First-principles data

| compound | space group | system | method | remark | highest zone-center phonon [cm⁻¹] | experimental value |
|---|---|---|---|---|---|---|
| YNi4Si | Cmmm | - | PBEsol | without LO-TO splitting | 388 | - |
| BiIn2Cu | #160 | - | SevenNet-0 (machine-learned potential) | without LO-TO splitting | 128 | - |
| CoKO2 | #129 | - | r2SCAN+U | without LO-TO splitting | 779 | - |
| YLaRbKTe4 | #10 | +1.6% biaxial strain in (001), no Poisson relaxation | PET-OMat-S (machine-learned potential) | without LO-TO splitting | 151 | - |
| Ga4MnMgSe8 | #81 | - | r2SCAN+rVV10 | without LO-TO splitting | 307 | - |
| Ta3K3Si2O13 | #189 | - | r2SCAN | without LO-TO splitting | 1077 | - |
| Mg2NbZr3C2 | #156 | - | MACE-MPA-0 (machine-learned potential) | without LO-TO splitting | 474 | - |
| AuCuZn4 | C2/m | - | PBEsol | without LO-TO splitting | 208 | - |
| In2Al2P3As | P-4m2 | - | r2SCAN | without LO-TO splitting | 421 | - |
| C8H6Se2 | #14 | at a pressure of 1.5 GPa | HSE06+D3(BJ) | without LO-TO splitting | 3276 | - |
| GdO2 | C2/m | - | r2SCAN | without LO-TO splitting | 865 | - |
| Ni5Pd | #189 | - | PBEsol | without LO-TO splitting | 286 | - |
| Ba2Mn2As2O | C2/m | - | r2SCAN | without LO-TO splitting | 480 | - |
| L12 CdPt3 | - | - | r2SCAN | without LO-TO splitting | 187 | - |
| Pd3Co | #123 | biaxial ε∥ = -2%, (001) plane | HSE06 | without LO-TO splitting | 243 | - |
| ordered Ge0.625Si0.375 | #160 | +1.2% uniaxial strain parallel to [11-20] | GFN1-xTB (tight binding) | without LO-TO splitting | 328 | - |
| YAg2Ga2 | I4/mmm | - | PET-OMAD-S (machine-learned potential) | without LO-TO splitting | 262 | - |
| PdGeSeS2 | #12 | - | r2SCAN+rVV10 | without LO-TO splitting | 415 | - |
| Al2CuPS2 | #119 | - | PET-MAD-S 1.6+D3(BJ) (machine-learned potential) | without LO-TO splitting | 464 | - |
| MgCu2SiS4 | #121 | - | r2SCAN | without LO-TO splitting | 503 | - |
| RbZnInBr6 | P312 | - | PBEsol | without LO-TO splitting | 194 | - |
| B-type Y2O3 | - | - | PBE0 | without LO-TO splitting | 617 | Y2O3 (Ia-3): highest zone-centre phonon 592 cm⁻¹ (powder, Raman) |
| CuGa2PS2 | I-4m2 | - | LDA | without LO-TO splitting | 386 | - |
| SnSc2O2 | #139 | - | LDA | without LO-TO splitting | 645 | - |
| Cu4SrSb2 | #166 | - | r2SCAN | without LO-TO splitting | 187 | - |
| orthorhombic Mo2C | - | - | r2SCAN | without LO-TO splitting | 696 | - |
| Hg2Zn2SSe3 | #156 | - | PBEsol | without LO-TO splitting | 304 | - |
| Ge7S5Se2 | #12 | - | MACE-MPA-0 (machine-learned potential) | without LO-TO splitting | 228 | - |
| Li7O2I3 | #139 | - | vdW-DF3-opt1 | without LO-TO splitting | 583 | - |
| CoBr2 | P-3m1 | - | r2SCAN+U+rVV10 | without LO-TO splitting | 203 | - |
| half-Heusler BiPtDy | - | - | r2SCAN | without LO-TO splitting | 131 | - |
| HfCaK2Se4 | #10 | - | PET-MAD-S 1.6 (machine-learned potential) | without LO-TO splitting | 231 | - |